DFT results

crystal; space group; case; functional; atomic volume [Å³/atom]; experimental value
FeH₂C₈O₈F₁₂; No. 2; -; r2SCAN+U+rVV10; 11.8; -
Ba2HfS4; I4/mmm; -1.5% biaxial strain in the (001) plane; r²SCAN; 27.0; -
V₃Ta₂Al; No. 123; -; GGA-PBEsol; 14.9; -
CaDyLuTa2WN6; C2221; -; r²SCAN; 11.6; -
CuMn3Cl8; C2/m; -; r2SCAN+U+rVV10; 22.2; -
ordered Mg₀.₂₅Cd₀.₇₅Se; No. 160; -; PET-OMat-S (machine-learned potential); 29.1; -
α-Na₂B₄O₇; -; -; r²SCAN; 11.2; volume 10.13 Å³/atom (diffraction)
CsBa4CuTa2Nb4O20; Pm; -; r²SCAN; 15.5; -